Computed values

Compound & Space group & Case & Theory & Remark & Result & experimental value \\
\hline
Na2Ag2HfTe4 & C2/m & - & r2SCAN+rVV10 & - & ω$_p$ 0.37 eV; rms band velocity at the Fermi level 2.26 ×10⁵ m/s; ρλ 856 ×10⁻¹⁶ Ω m²; lowest plasma frequency ω$_p$ 0.17 eV; maximum Drude plasma frequency 0.57 eV; ρλ product along the best axis 405 ×10⁻¹⁶ Ω m² & - \\
Si$_{13}$As$_9$ & P2/m, No. 10 & temperature: 300 & DFT-r2SCAN & - & largest principal value of the r2SCAN BTE lattice thermal conductivity tensor at 300 K 47.60 W/m·K; average LTC at 300 K excluding isotope scattering, from r2SCAN Boltzmann transport calculations 23.45 W/m·K; τ$_{4ph}$⁻¹/τ$_{tot}$⁻¹ for heat-carrying modes (r2SCAN-BTE, T = 300 K) 8.0 %; phonon mean free path at 50% cumulative lattice thermal conductivity at 300 K (BTE, r2SCAN) 209.2 nm; lattice thermal conductivity κ$_a$ at 300 K from r2SCAN BTE calculations 11.88 W/m·K; r2SCAN lattice thermal conductivity κ$_L$ in the b direction at 300 K from the phonon Boltzmann equation 47.60 W/m·K & - \\
CaAuIn3 & I4mm & - & DFT-r2SCAN & - & Au 5d orbital occupancy per atom 9.6; centroid of the occupied Au 5d PDOS (E$_F$ = 0) -4.99 eV; In 5s orbital occupancy per atom 1.2; centroid of the occupied In 5s PDOS (E$_F$ = 0) -5.64 eV; In 5p orbital occupancy per atom 2.3; centroid of the occupied In 5p PDOS (E$_F$ = 0) -3.06 eV & - \\
KBePO$_4$ (potassium beryllium phosphate) & Pna2$_1$, No. 33 & C$_{O}$, Wyckoff site 4a, x = 0.01, y = 0.59, z = 0.01 & r2SCAN with HSE06 band edges & - & (-1/-2) CTL above the VBM 6.07 eV; (-1/-2) CTL below the CBM 1.13 eV & - \\
La$_3$Co$_2$Ga$_3$ & C2/m, No. 12 & - & DFT-r2SCAN & - & volume 21.9 A^3/atom & - \\
SrCuNiP$_2$ & I$\bar{4}$m2, No. 119 & Zn$_{Ni}$, 1 in every 5 substituted & DFT-r2SCAN & - & substitution energy 0.78 eV & - \\
CoMoF$_6$ & R$\bar{3}$, No. 148 & - & DFT-r2SCAN & not the ground state & D(E) averaged from about 0.2 eV below to about 0.2 eV above E$_F$ 0.744 states/eV per atom; degree of spin polarisation around E$_F$ -80.42 %; largest on-site spin moment 2.721 μB & - \\
ζ-Cu$_{10}$Sb$_3$ & - & - & DFT-r2SCAN & - & ΔE$_f$ 0.09 eV atom⁻¹ & - \\
Sc$_2$HfIr$_3$ & P4/mmm, No. 123 & 193Ir nuclear gamma resonance (NGR) spectrum & DFT-r2SCAN & - & average isomer shift relative to Ir metal 1.18 mm/s & - \\
Zn$_2$GaPN$_4$ & I$\bar{4}$, No. 82 & V$_{Ga}$ & r2SCAN with HSE06 band edges & - & (0/-1) CTL above the VBM 1.50 eV; (0/-1) CTL below the CBM 2.38 eV; (-2/-3) CTL above the VBM 2.25 eV; (-2/-3) CTL below the CBM 1.63 eV & - \\
AgNiCo$_3$O$_8$ & C2/m, No. 12 & - & r2SCAN+U & has imaginary modes; without LO-TO splitting & top zone-centre optical mode 627 cm^-1 & - \\
(H$_3$O)Br·H$_2$O & P2$_1$/c, No. 14 & - & r2SCAN+rVV10 shifted to the HSE06 gap & - & direct absorption edge (α = 1 μm⁻¹) 5.83 eV; calculated absorption onset relative to the band gap 0.10 eV; direct absorption edge (α = 10 μm⁻¹) 6.66 eV; α at 589 nm (direct transitions only) 0.00 per μm; theoretical maximum power conversion efficiency of a 0.5 μm thick solar cell from direct absorption 0.0 % & - \\
Ga$_4$BiSb$_3$ & P$\bar{4}$3m, No. 215 & - & DFT-r2SCAN & - & shear modulus 32 GPa; elastic modulus (E) 79 GPa & - \\
Mn$_2$GeSe$_4$ & Pnma, No. 62 & - & DFT-r2SCAN & - & phonon cutoff frequency 303 cm^-1; highest long-wavelength LO phonon frequency ω$_{LO}$ 303 cm^-1; first moment of the normalized phonon density of states 144 cm^-1; Debye temperature from the mean lattice vibrational frequency 277 K; max. phononic bandgap width 35 cm^-1; energy of zero-point lattice vibrations 26.9 meV atom⁻¹ & - \\
Zr$_3$Zn$_2$ & C2/m, No. 12 & - & DFT-r2SCAN & - & ΔE$_f$ -0.20 eV atom⁻¹ & - \\
LiNbO3-type magnesium titanate & - & ε_[0001] = -0.5%, uniaxial & DFT-PBEsol & - & volume 10.1 A^3/atom & unstrained MgTiO3 (R-3): volume 10.25 Å³/atom (diffraction) \\